TiN by DFT-LDA (remark: without LO-TO splitting) → top optical phonon 549 cm-1
orthorhombic CuZn₂GaSe₄ (space group Pmn2₁) by r2SCANh → energy of formation -0.76 eV/atom
tetragonal Cs₂SrTa₂O₇ (space group I4/mmm) by DFT (r2SCAN) → net moment 0.00 μB/atom
tetragonal BaHgCrF₄ (space group P4/nmm) by r2SCAN+U → density 4.68 g/cm³
tetragonal GdBi₂O₄I (space group P4/mmm) by DFT (r2SCAN) → largest atomic moment 6.89 μB, magnetisation 0.00 T, lead of parallel spins over the best other order -1 meV per magnetic atom
hexagonal close-packed Zr, under an applied pressure of 6 GPa by DFT (PBEsol) → calculated band gap 0.00 eV; vs measured: Zr (P63/mmc) at ambient pressure: band gap = 0 eV (a metal, no gap)
cubic LiCdBi (space group F4̄3m) by r2SCAN+rVV10 → density 6.89 g/cm³, energy above competing phases -38 meV/atom, cohesive energy 2.15 eV/atom, states at Fermi level 0.00 per eV per atom
hexagonal MoSiC₂ (space group P6₃mc) by PET-OMat-S (machine-learned potential) → energy of formation 0.26 eV/atom